Cu4CdAl (C2/m); HSE06; V/N: 14 Å^3/atom
In2Ga2BAs5 (I-4m2, #119); PET-OMAD-S (machine-learned potential); V/N: 23 Å^3/atom
Hg3Se2Te (Cm, #8); vdW-DF-C09; V/N: 31 Å^3/atom
B2 PdCu (Pm-3m); HSE06; V/N: 14 Å^3/atom [measured: volume 13.34 Å³/atom (diffraction)]
ZrS3 (P21/m), -1% uniaxial strain along [100]; LDA; V/N: 19 Å^3/atom
SBr (Aea2), at 6 GPa; r2SCAN+rVV10; V/N: 22 Å^3/atom [measured: SBr (Aea2) at ambient pressure: volume 30.02 Å³/atom (diffraction)]
ordered La2Se1.5S1.5 (Pmc21, #26); LDA; V/N: 25 Å^3/atom
In2Ga2PAs3 (R3m, #160); PET-OMAD-S (machine-learned potential); V/N: 25 Å^3/atom